Computed values

Task: estimate the PBEsol result for LaY₅As₆ in C2/m (-2% (010) biaxial strain).
Answer: atomic volume 23.9 Å³ per atom

Task: estimate the r²SCAN result for MgCO₃ in Pnma.
Answer: energy separation ΔE to the next valence band 0.00 eV

Task: estimate the r²SCAN result for CuCr₂O₄ in I4₁/amd.
Answer: spin polarization near E_F 99.77 % and largest local magnetic moment (spin contribution) 2.467 Bohr magnetons
When CuCr2O4 (I41/amd) is measured, the ordered moment is 2.61 μB (for Cr, the total of its ferrimagnetic and antiferromagnetic components, at 2 K, by neutron diffraction, on a powder).

Task: estimate the r²SCAN result for V₄Mn₃Co in Pmmm.
Answer: ρ × λ (worst axis) 18.2 ×10⁻¹⁶ Ω m² and transport spin polarization P_t 5 %

Task: estimate the ensemble Monte Carlo (on r2SCAN's valleys corrected by HSE06) result for luzonite-type In₀.₂₅Ga₀.₇₅P.
Answer: drift velocity of electrons in an electric field of 100 kV/cm 0.87 10⁷ cm/s

Q: What does r2SCAN+rVV10 shifted to the HSE06 gap give for Bi₂CdS₄ in C2/m?
A: The calculated absorption edge offset above E_g is 0.33 eV, the lowest photon energy with direct absorption coefficient α_dir ≥ 10 μm⁻¹ is 2.62 eV, the direct optical absorption coefficient α at λ = 589 nm is 0.00 per μm and the ideal solar cell efficiency for a 0.5 μm thick absorber with direct absorption only is 14.9 %.

Q: What does r²SCAN give for LaSc₂Zr in R3m?
A: The density of states at the Fermi energy is 1.07 per eV per atom.

Q: What does r²SCAN give for FeGa₈Si₇O₂₈ in P1?
A: The mass density is 4.27 g/cm^3, the formation energy ΔE_cp relative to the most competing phases is 59 meV per atom and the cohesive energy is 5.60 eV atom⁻¹.

Task: estimate the PET-OMat-S (machine-learned potential) result for Rh₄NiCu in P3m1 (uniaxial strain ε = -0.8% along [0001]).
Answer: E_strained − E_unstrained 0.712 meV per atom and uniaxial stress (tension positive) -2.148 GPa

Task: estimate the r²SCAN result for CaTaN₂ in R-3m (remark: metallic, and in good metals electrons carry most of the heat).
Answer: electronic heat conductivity λ_e at 300 K by the Wiedemann–Franz–Lorenz law 12 W/(m·K), ratio of bulk modulus to shear modulus 1.36, P-wave velocity V_P 7.03 km s⁻¹, shear wave velocity 4.29 km s⁻¹, average acoustic velocity 4.74 km s⁻¹, Debye temperature 616 K and theoretical minimum κ_L 1.7 W/(m·K)

Task: estimate the r²SCAN result for Ni3Cu in R-3m (remark: metallic, and in good metals electrons carry most of the heat).
Answer: κ_e at 300 K (Wiedemann–Franz, PBEsol) 320 W/(m·K), ratio of bulk modulus to shear modulus 2.22, P-wave velocity V_P 5.93 km s⁻¹, shear wave velocity 3.15 km s⁻¹, average acoustic velocity 3.52 km s⁻¹, Debye temperature 475 K and theoretical minimum κ_L 1.4 W/(m·K)

Task: estimate the PBEsol result for ordered MgSn₀.₅Ge₀.₅N₂ in Pmn2₁ (uniaxial strain ε = -1.5% along [100]).
Answer: lowest zone-centre optic mode frequency (negative when imaginary) 98.85 cm⁻¹, ε_∞ (isotropic average) 5.619 and long-wavelength refractive index n_∞ averaged over polarisation directions 2.370

Task: estimate the r²SCAN result for ordered Hf₀.₅Zr₄.₅Al in P4/mmm.
Answer: K_0 97 GPa

Task: estimate the r²SCAN result for Y₂Fe₃Rh in P6₃/mmc.
Answer: orbital-resolved DOS at E_F for Y 4d (eV⁻¹ per Y atom) 0.45, orbital-resolved DOS at E_F for Fe 3d (eV⁻¹ per Fe atom) 0.62 and orbital-resolved DOS at E_F for Rh 4d (eV⁻¹ per Rh atom) 0.26

Q: What does r2SCAN+rVV10 with HSE06 band edges give for LiB₃O₅(100) on a ZnAl₂S₄(110) substrate?
A: The valence band offset ΔE_v (positive if lower in ZnAl₂S₄) is -4.22 eV and the conduction band offset ΔE_c (positive if lower in ZnAl₂S₄) is 0.78 eV.

Q: What does r²SCAN give for K₂HfWO₆ in Fm-3m (remark: without LO-TO splitting)?
A: The maximum zone-center phonon frequency (no LO-TO splitting) is 921 cm⁻¹.

Task: estimate the r²SCAN result for Sr₂Pd₂In in Immm.
Answer: hyperbolic window width 0.00 eV and interband ε_2 averaged over 800–2500 nm 30

Q: What does r²SCAN give for NbS in P-6m2?
A: The electron-phonon coupling parameter λ_ep is 0.60, the Σλ_ν/λ for the three lowest phonon branches (ν = 1–3) is 67 %, the superconducting transition temperature is 4.0 K, the superconducting critical temperature T_c (anisotropic calculation) is 5.0 K, the superconducting transition temperature from the McMillan formula is 4.5 K and the superconducting transition temperature from the Allen–Dynes formula is 4.6 K.

Task: estimate the r2SCAN+U+rVV10 result for Cs₂AgCuBr₄Cl₂ in I4/mmm.
Answer: free-carrier plasma frequency 0.69 eV, √⟨v_F²⟩ 2.54 ×10⁵ m/s, figure of merit ρ_0λ 299 ×10⁻¹⁶ Ω m², ħω_p,min 0.31 eV, ħω_p (max) 0.81 eV and ρ × λ (best axis) 227 ×10⁻¹⁶ Ω m²

Q: What does rVV10 give for ZrSnS₂Te₂ in P3m1?
A: The lowest zone-centre optic mode frequency (negative when imaginary) is 21.19 cm⁻¹.

Q: What does r²SCAN give for the (20-1) monoclinic Sc₂O₃ surface (terminated by O over O and 2 Sc, from the bulk band edges)?
A: The CBM depth below vacuum is 3.18 eV.

Task: estimate the r²SCAN result for Sr2Pd4CuAs3 in P-4m2.
Answer: interband ε_2 at 0.5 eV 40, interband ε_2 at 0.75 eV 25, interband ε_2 at 1 eV 21, interband ε_2 at 1.25 eV 17, interband ε_2 at 1.5 eV 15 and interband ε_2 at 2 eV 13

Task: estimate the r²SCAN result for CaSn₄ in Cmcm.
Answer: DOS(E_F) (with SOC) 0.47 per eV per atom

Q: What does r²SCAN give for Sr₂RhSbO₆ in P2₁/c?
A: The electric field gradient V_zz at Sb is -0.65 ×10²¹ V/m², the asymmetry parameter η of the Sb EFG tensor is 0.96, the magnitude of the Sb quadrupole coupling constant is 8.54 MHz and the highest Sb NQR frequency is 2.27 MHz.

Q: What does SevenNet-l3i5+D3(BJ) (machine-learned potential) give for Al₇P₅As₂ in R3m?
A: The heat of formation is -0.55 eV atom⁻¹.

Task: estimate the r²SCAN result for the (111) Ho₂Ir₂Si surface in C2/c.
Answer: vacuum work function 3.05 eV

Q: What does r2SCAN+rVV10 give for Th2RuSe in R-3m?
A: The occupation n_6d per Th atom is 2.5, the band center ε_6d − E_F of occupied Th states is -2.64 eV, the occupation n_5f per Th atom is 0.6, the band center ε_5f − E_F of occupied Th states is -2.06 eV, the occupation n_4d per Ru atom is 7.4 and the band center ε_4d − E_F of occupied Ru states is -2.37 eV.

Task: estimate the r2SCAN+rVV10 result for Ba₂ZnAs₂ in Cmc2₁ (600 K).
Answer: 3rd-order/2nd-order force ratio in percent for thermal displacements with classical statistics 29, 4ph percentage of the scattering rate of heat-carrying modes 9 and off-diagonal contribution to lattice thermal conductivity in percent 15

Q: What does EAM (force field) give for Ta₂Pd in P4/nmm?
A: The shear modulus (VRH average) is 54.24 GPa, the E_Hill is 147.5 GPa, the elastic stiffness c11 is 217.2 GPa, the elastic stiffness c12 is 157.7 GPa, the elastic stiffness c13 is 156.2 GPa and the elastic stiffness c33 is 207.6 GPa.

Q: What does HSE06 give for Cs2Zr(AsO4)2 in P-3?
A: The calculated electronic band gap is 6.09 eV.

Q: What does r2SCAN+rVV10 shifted to the HSE06 gap give for C₉H₇AgN₂ in P2₁?
A: The lowest photon energy with direct absorption coefficient α_dir ≥ 1 μm⁻¹ is 3.79 eV, the calculated absorption edge offset above E_g is 0.02 eV, the lowest photon energy with direct absorption coefficient α_dir ≥ 10 μm⁻¹ is 4.01 eV, the direct optical absorption coefficient α at λ = 589 nm is 0.00 per μm and the ideal solar cell efficiency for a 0.5 μm thick absorber with direct absorption only is 0.3 %.

Q: What does r2SCAN+U give for Co2SiO4 in Pnma (at 600 K)?
A: The median phonon MFP for thermal transport is 11 nm, the v_median of heat-carrying phonons is 3.5 km s⁻¹ and the median τ of heat-carrying phonons is 3.2 ps.